{"formula": "ordered GeTe₀.₇₅Se₀.₂₅", "sg": "R3m", "case": "F_Se, at the allowed chemical potentials that minimize its formation energy", "xc": "r2SCAN+rVV10 with HSE06 band edges", "formation energy with Fermi level at valence band top (charge 0) [eV]": 0.89, "formation energy with Fermi level at valence band top (charge -2) [eV]": 1.18, "formation energy with Fermi level at valence band top (charge -3) [eV]": 1.21}
{"formula": "Na₃ZrV₂S₆", "sg": "C2/m", "xc": "r2SCAN", "electron mass (at 9° from [10−1]) [m_e]": 14, "electron mass (along b) [m_e]": 24}
{"formula": "CuAl2-type iron digermanide", "case": "double counting: fixed, kelvin: 600", "xc": "r2SCAN+DMFT at 600 K with a fixed double counting", "magnetic ions' share of the states at the poorer edge of the gap by DMFT, taken as 0 if there is no gap or a wide band sets it [%]": 0.00}
{"formula": "Mo₅Ge₃", "sg": "I4/mcm", "xc": "r2SCAN", "remark": "without LO-TO splitting", "highest zone-center phonon frequency [cm⁻¹]": 326}
{"formula": "chalcopyrite silver indium telluride", "case": "under 0.5 GPa", "xc": "PBEsol", "lowest optical phonon at the zone centre (negative if imaginary) [cm⁻¹]": 28.72}
{"formula": "Sr₅Co₂N₄", "sg": "P4/ncc", "xc": "r2SCAN", "rms displacement along one axis at 298 K (Sr) [Å]": 0.094, "rms displacement along one axis at 298 K (Co) [Å]": 0.090, "rms displacement along one axis at 298 K (N) [Å]": 0.107}
{"formula": "4H-silicon carbide", "case": "complex formed by substitutional Cl on the C site and substitutional vanadium on the Si site", "xc": "HSE06", "transition level above valence band (0/-1) [eV]": 2.80, "transition level below conduction band (0/-1) [eV]": 0.34}
{"formula": "Ti₅NbBi₂", "sg": "I4/mmm", "xc": "r2SCAN", "bulk modulus [GPa]": 114}
{"formula": "ZnTe (zinc telluride)", "case": "Cl_Te–V_Te center", "xc": "r2SCAN", "remark": "the host may rearrange around Cl_Te–v_Te(+1); Cl_Te–v_Te(0) can rearrange into a lower defect; the host may rearrange around Cl_Te–v_Te(0)", "metastable transition level above valence band (+1/0) [eV]": 1.38}
{"formula": "Rb₂Se₃(110)/YOF(0001) stack", "xc": "r2SCAN+rVV10", "work of separation [J/m²]": 0.29, "shortest distance across [Å]": 2.76, "interface dipole [eV]": -0.31}
{"formula": "ordered Ga₀.₅Al₁.₅BAs₃", "sg": "P3m1", "xc": "PBEsol", "lowest optical phonon at the zone centre (negative if imaginary) [cm⁻¹]": 43.73, "mean lattice thermal conductivity at 300 K [W/(m K)]": 21.16, "lattice thermal conductivity across the c axis at 300 K [W/(m K)]": 24.61, "mean lattice thermal conductivity at 300 K with a single isotope of each element [W/(m K)]": 21.43}
{"formula": "sulvanite-type copper tantalum selenide", "case": "holes in the valence band", "xc": "r2SCAN with spin–orbit coupling", "highest power factor over relaxation time (300 K) [×10¹⁰ W/(m K² s)]": 13, "highest power factor over relaxation time (600 K) [×10¹⁰ W/(m K² s)]": 36, "highest power factor over relaxation time (900 K) [×10¹⁰ W/(m K² s)]": 55}
{"formula": "C₁₅H₁₀Cl₃HgN₃O", "sg": "P1̄", "xc": "r2SCAN+rVV10", "calculated least direct gap [eV]": 2.14, "calculated band gap with spin-orbit coupling [eV]": 2.10}
{"formula": "Mo₂C(101)/W(110) interface", "xc": "r2SCAN+rVV10", "work of separation [J/m²]": 4.85, "work of adhesion (at most twice the metal's surface energy) [J/m²]": 4.85, "contact angle [degrees]": 76.2, "spacing [Å]": 1.58}
{"formula": "Li3Mg2BrO6", "sg": "C2/m", "xc": "r2SCAN", "formation energy [eV per atom]": -1.7}
{"formula": "Sr2PtPd3", "sg": "R-3m", "case": "-0.8% biaxial strain in the (10-10) plane", "xc": "r2SCAN", "lattice constant c [Å]": 13.44, "density [g/cm³]": 9.569, "mean distance to the nearest neighbour [Å]": 2.905, "shortest distance from Sr to its first shell of neighbours [Å]": 3.207, "longest distance from Sr to its first shell of neighbours [Å]": 3.398, "strain normal to the (10-10) plane [%]": 0.787}
{"formula": "TlPuO", "sg": "P4/nmm", "xc": "r2SCAN", "resistivity times mean free path along worst axis [×10⁻¹⁶ Ω m²]": 64.1, "spin polarisation of current [%]": -22}
{"formula": "ScInB₂O₆", "sg": "R3̄", "xc": "HSE06+BSE", "binding energy of the lowest direct exciton [eV]": 1.243, "energy of the lowest bright exciton [eV]": 5.074, "refractive index at 589 nm with excitons": 1.940}
{"formula": "SnO2", "sg": "Cc", "xc": "HSE06", "shortest distance from Sn to another atom [Å]": 1.922}
{"formula": "ZnO (zinc oxide)", "case": "F_O–In_Zn center", "xc": "r2SCAN", "binding energy (positive if they attract) (F_O(+1) + In_Zn(+1) → F_O–In_Zn(+2)) [eV]": -0.71}
{"formula": "RuMo₂Se₄", "sg": "P1̄", "case": "V_Mo, 2i site at (0.26, 0.46, 0.59), under the growth conditions most favorable for the defect", "xc": "r2SCAN with HSE06 band edges", "remark": "further charges may be stable", "formation energy with Fermi level in mid gap [eV]": 2.53}
{"formula": "MgHg₅S₃Se₃", "sg": "P3m1", "xc": "PET-MAD-S 1.6+D3(BJ) (machine-learned potential)", "elastic constant C44 [GPa]": 11.90, "Poisson's ratio (Hill average)": 0.380, "longitudinal speed of sound in a polycrystal [km/s]": 3.189, "transverse speed of sound in a polycrystal [km/s]": 1.405, "elastic Debye temperature [K]": 157.6}
{"formula": "mercury indium sulfide thiospinel", "xc": "PBEsol", "volume [Å³ per atom]": 23, "lab value": "volume 22.57 Å³/atom (diffraction)"}
{"formula": "HfVF₆", "sg": "C2/m", "xc": "r2SCAN+U", "hole mass (at 2° from the normal to the bc plane) [m_e]": 16, "hole mass (along b) [m_e]": 21, "hole mass (at 2° from c) [m_e]": 22}